## orthorhombic YCoB₂ (Pnma)
HSE06 results
calculated Eg: 0.3 eV

## monoclinic Hg₂AsF₆ (C2/m)
r2SCAN+rVV10 results
calculated Eg: 0.0 eV

## tetragonal MgBeSn₂P₄ (I-4)
HSE06 results
calculated Eg: 1.9 eV

## rhombohedral Mg₃Rh₃In (R-3m)
HISS results
calculated Eg: 0.0 eV

## Mg2HgZnS4 (I-42m)
M06-2X results
calculated Eg: 5.2 eV

## hexagonal BaYSi₄N₇ (P6₃mc)
HSE06 results
calculated Eg: 4.2 eV
observed: optical gap = 4.9 eV (for creating an exciton, at an unstated temperature, by diffuse reflectance)

## cubic YSn₃Sb₄ (Pm-3m)
PBEsol results
calculated Eg: 0.0 eV

## triclinic ReBr₂Cl₃ (P-1)
r2SCAN+rVV10 results
calculated Eg: 0.0 eV

## tetragonal HfMnRhFe (P4/nmm)
PBEsol+DMFT results
calculated Eg: 0.0 eV

## cubic GaSbO₄ (gallium antimonate) (F-43m)
HSE06 results
calculated Eg: 3.9 eV

## monoclinic HfTiSe₄ (C2/m)
HSE06+D3(BJ) results
calculated Eg: 0.2 eV

## tetragonal Fr₂NpO₄ (I4/mmm)
HSE06 results
calculated Eg: 3.3 eV